Task: estimate the DFT (PBEsol) result for Au₃C₆KN₆Ni (P312).
Answer: theoretical band gap 1.42 eV

Task: estimate the HSE06 hybrid DFT result for CrVO3 (P1).
Answer: theoretical band gap 2.67 eV

Task: estimate the HSE06 hybrid DFT result for FMnSbSr (P4/nmm).
Answer: theoretical band gap 1.46 eV

Task: estimate the DFT-LDA result for Ag₂CdPbS₂Se₂ (Fmm2) (+3.6% shear strain between [100] and [010]).
Answer: theoretical band gap 0.00 eV

Q: What does r2SCAN meta-GGA give for EuFHO (C2/m)?
A: The theoretical band gap is 0.16 eV.

Task: estimate the HSE06 hybrid DFT result for La3Y3Bi3TeSe2 (Cm).
Answer: theoretical band gap 0.00 eV

Q: What does GW (G₀W₀@r2SCAN) give for Y2Te3 (Immm) (start: r²SCAN)?
A: The theoretical band gap is 1.33 eV.

Q: What does rev-vdW-DF2 give for MgO₂Sc₆Zn (Fm3̄m) (+1.6% biaxial strain in the (110) plane, other dimensions held)?
A: The theoretical band gap is 0.00 eV.

Q: What does PBE0 give for Pb₂Se₄SnZn (Pm)?
A: The theoretical band gap is 2.25 eV.

Task: estimate the r2SCAN+rVV10 result for B₂CsNbO₆ (Pmn2₁).
Answer: theoretical band gap 3.73 eV

Q: What does HISS give for Bi₃La₄Te (P2/c) (-1% biaxial strain in the (100) plane)?
A: The theoretical band gap is 0.00 eV.

Q: What does r2SCAN meta-GGA give for anatase-type O₂Sn (I4₁/amd)?
A: The theoretical band gap is 2.33 eV.
As measured, O2Sn (rutile, P42/mnm) has a band gap of 3.6 eV (direct, low temperature).

Q: What does r2SCAN+rVV10 give for AgBaNbSe₄ (P2₁/m)?
A: The theoretical band gap is 1.58 eV.

Task: estimate the HSE06 hybrid DFT result for AlGa₂PSb₂ (I4̄m2) (on the lattice of Ga2AlPAs2).
Answer: theoretical band gap 1.04 eV

Q: What does r2SCAN+SOC give for La₄Li₂Pd₃Pt₃ (I4/mmm)?
A: The theoretical band gap is 0.00 eV.

Task: estimate the HSE06 hybrid DFT result for Cu₂NaS₄V (P4̄2m) (on the lattice of NaCu2VSe4).
Answer: theoretical band gap 1.95 eV

Q: What does HISS give for Al₄Ni₇Pd (Pm)?
A: The theoretical band gap is 0.00 eV.

Q: What does DFT (PBEsol) give for La₂LiO₆Ta (P2₁/c)?
A: The theoretical band gap is 3.90 eV.

Q: What does r2SCAN meta-GGA give for Ca₃OSi (Pnma)?
A: The theoretical band gap is 0.33 eV.
In experiments on Ca3OSi (Pnma), the band gap is 0.87 eV (powder, diffuse reflectance).

Task: estimate the r2SCAN meta-GGA result for CuNiRhTi (F4̄3m).
Answer: theoretical band gap 0.00 eV

Q: What does vdW-DF-cx give for Mn2RhB2 (Cmmm) (+3% shear strain between [010] and [001])?
A: The theoretical band gap is 0.00 eV.

Q: What does HSE06 hybrid DFT give for Al3Sc2Au2Zn (P-4m2)?
A: The theoretical band gap is 0.00 eV.

Task: estimate the LAK result for Hf₃O₈Zr (R3̄m) (at 10 GPa).
Answer: theoretical band gap 4.33 eV

Task: estimate the r2SCANh result for Ge₁₆O₄₈PdSr₁₅ (I4/mmm) (no spin).
Answer: theoretical band gap 1.61 eV

Q: What does HLE17 give for Au₂InSn (Pm)?
A: The theoretical band gap is 0.00 eV.

Task: estimate the HISS result for MoIr8 (I4/mmm).
Answer: theoretical band gap 0.00 eV

Q: What does HSE12 give for IrLaPRhSn (P4/nmm)?
A: The theoretical band gap is 0.00 eV.

Q: What does r2SCAN+D3(BJ) give for CaNaP (F4̄3m)?
A: The theoretical band gap is 2.21 eV.

Task: estimate the HSE06+D3 result for Ga₁₅S₁₆Tl (P3m1).
Answer: theoretical band gap 2.11 eV

Task: estimate the HSE12 result for CsHS (P2₁/m).
Answer: theoretical band gap 4.57 eV

Q: What does HSE06 hybrid DFT give for Ag₂B₂S₂SeTe (C2) (+2.4% biaxial strain in the (001) plane)?
A: The theoretical band gap is 2.06 eV.

Task: estimate the r2SCAN meta-GGA result for Hf₂Sb₃Sc₃ (Cmcm).
Answer: theoretical band gap 0.00 eV